Computed values

Sc2Au2Sn in P4/mbm was studied in DFT-r2SCAN, where its pressure coefficient of the highest-frequency mode equals 4.8 cm-1/GPa, its γ_i of the highest-frequency mode equals 2.02, its smallest Gruneisen parameter of phonon modes at 50 cm-1 and above equals 1.3 and its B_0 equals 104 GPa. Within DFT-r2SCAN, LaNiIn in P-62m is found to have a pressure coefficient of the highest-frequency mode of 5.0 cm-1/GPa, a γ_i of the highest-frequency mode of 2.12, a smallest Gruneisen parameter of phonon modes at 50 cm-1 and above of 1.3 and a B_0 of 76 GPa. Within DFT-r2SCAN, Mo3S4 in P-1 is found to have a pressure coefficient of the highest-frequency mode of 3.3 cm-1/GPa, a γ_i of the highest-frequency mode of 0.96, a smallest Gruneisen parameter of phonon modes at 50 cm-1 and above of -1.1 and a B_0 of 125 GPa. YNi2 in Fd-3m was studied in DFT-r2SCAN, where its pressure coefficient of the highest-frequency mode equals 5.5 cm-1/GPa, its γ_i of the highest-frequency mode equals 2.80, its smallest Gruneisen parameter of phonon modes at 50 cm-1 and above equals 0.8 and its B_0 equals 129 GPa. Mg2Ge3O8 in C2/m was studied in DFT-r2SCAN, where its pressure coefficient of the highest-frequency mode equals 4.7 cm-1/GPa, its γ_i of the highest-frequency mode equals 0.96, its smallest Gruneisen parameter of phonon modes at 50 cm-1 and above equals 0.59 and its B_0 equals 158 GPa. Within DFT-r2SCAN, Cu3MoS4 in P-43m is found to have a pressure coefficient of the highest-frequency mode of -1.2 cm-1/GPa, a γ_i of the highest-frequency mode of -0.12, a smallest Gruneisen parameter of phonon modes at 50 cm-1 and above of -0.3 and a B_0 of 41 GPa. Within DFT-r2SCAN, Sc3GeN in P4/mbm is found to have a pressure coefficient of the highest-frequency mode of 7.5 cm-1/GPa, a γ_i of the highest-frequency mode of 1.78, a smallest Gruneisen parameter of phonon modes at 50 cm-1 and above of -0.7 and a B_0 of 120 GPa. Within DFT-r2SCAN, double perovskite Sr2NdSbO6 is found to have a pressure coefficient of the highest-frequency mode of 6.4 cm-1/GPa, a γ_i of the highest-frequency mode of 1.21, a smallest Gruneisen parameter of phonon modes at 50 cm-1 and above of 0.1 and a B_0 of 137 GPa. Ruddlesden-Popper Sr2SnO4 in I4/mmm was studied in DFT-r2SCAN, where its pressure coefficient of the highest-frequency mode equals 12.2 cm-1/GPa, its γ_i of the highest-frequency mode equals 2.16, its smallest Gruneisen parameter of phonon modes at 50 cm-1 and above equals 0.14 and its B_0 equals 126 GPa. As measured, Sr2SnO4 (I4/mmm) has a bulk modulus of 122 GPa (powder, synchrotron XRD in a diamond anvil cell). ScInO3 in R-3 was studied in DFT-r2SCAN, where its pressure coefficient of the highest-frequency mode equals 4.9 cm-1/GPa, its γ_i of the highest-frequency mode equals 1.42, its smallest Gruneisen parameter of phonon modes at 50 cm-1 and above equals 0.84 and its B_0 equals 181 GPa. weberite-type La3TaO7 was studied in DFT-r2SCAN, where its pressure coefficient of the highest-frequency mode equals 3.9 cm-1/GPa, its γ_i of the highest-frequency mode equals 0.57, its smallest Gruneisen parameter of phonon modes at 50 cm-1 and above equals 0.1 and its B_0 equals 125 GPa. Within DFT-r2SCAN, LaFeSi2 in Cmcm (remark: In frozen waves, with the same functional and other k-points, the mode nearest to the one at 158 cm⁻¹ lies at 147, so that frequency is doubtful) is found to have a pressure coefficient of the highest-frequency mode of 6.6 cm-1/GPa, a γ_i of the highest-frequency mode of 1.65, a smallest Gruneisen parameter of phonon modes at 50 cm-1 and above of 1.26 and a B_0 of 96 GPa. 9R-BaRuO3 was studied in DFT-r2SCAN, where its pressure coefficient of the highest-frequency mode equals 3.1 cm-1/GPa, its γ_i of the highest-frequency mode equals 0.58, its smallest Gruneisen parameter of phonon modes at 50 cm-1 and above equals 0.21 and its B_0 equals 119 GPa. SnB2O3F2 in P31m was studied in r²SCAN+rVV10, where its pressure coefficient of the highest-frequency mode equals -9.2 cm-1/GPa, its γ_i of the highest-frequency mode equals -0.54, its smallest Gruneisen parameter of phonon modes at 50 cm-1 and above equals -0.58 and its B_0 equals 60 GPa. CsAg(NO3)2 in C2/m was studied in DFT-r2SCAN, where its pressure coefficient of the highest-frequency mode equals 8.6 cm-1/GPa, its γ_i of the highest-frequency mode equals 0.12, its smallest Gruneisen parameter of phonon modes at 50 cm-1 and above equals -0.7 and its B_0 equals 21 GPa. Within DFT-r2SCAN, Sc4Rh7Ge6 in Im-3m is found to have a pressure coefficient of the highest-frequency mode of 3.0 cm-1/GPa, a γ_i of the highest-frequency mode of 1.82, a smallest Gruneisen parameter of phonon modes at 50 cm-1 and above of 1.2 and a B_0 of 165 GPa.